Measured properties

Researchers measured Sb2O3 (Pccn, Z = 4, diffraction) and found that its unit cell volume is 330 Å³, or 16.50 Å³ per atom.
When V4GaS8 (F-43m, 52 atoms per cell, diffraction) is measured, the unit cell volume is 901.7 Å³, or 17.34 Å³ per atom.